crystal & symmetry & system & theory & remark & result & measured \\
\hline
rock salt MgO & - & (001) facet, 6.3 Å slab & MACE-MPA-0 (machine-learned potential) & - & surface energy 0.8 J/m2 & surface energy = 1.2 J/m² (rock-salt, (001) face) \\
hexagonal delafossite CuYO2 & - & - & r2SCAN & - & density 5.00 g/cm³; energy above competing phases 18 meV/atom; cohesive energy 6.02 eV/atom & - \\
YAgCs2F6 & Fm-3m & - & DD-RSH-CAM with spin-orbit coupling & - & computed band gap 9.0 eV & - \\
TaTlOCl4 & C2 & - & HSE06 & - & computed least direct gap 3.52 eV & - \\
zinc blende ZnSe & - & biaxially strained by +2% in the (111) plane & Stillinger-Weber (force field) & - & volume 23 Å³/atom & unstrained ZnSe (F-43m): volume = 22.55 Å³/atom (diffraction) \\
AgCsPo & P4/nmm & - & PBEsol & - & density 6.84 g/cm³ & - \\
MnMoBr6 & P312 & - & r²SCAN+U+rVV10 & - & largest atomic moment 4.32 μB; magnetisation 0.37 T; size of the spin polarisation at Fermi level 100 %; lead of parallel spins over the best other order 26 meV per magnetic atom & - \\
ordered Sn0.125Si0.875 & Cm & lattice parameters set to Si7Ge values & GFN1-xTB (tight binding) & doubtful: the gap is so narrow that the bands may be crossed or inverted & computed smallest direct gap 0.332 eV & - \\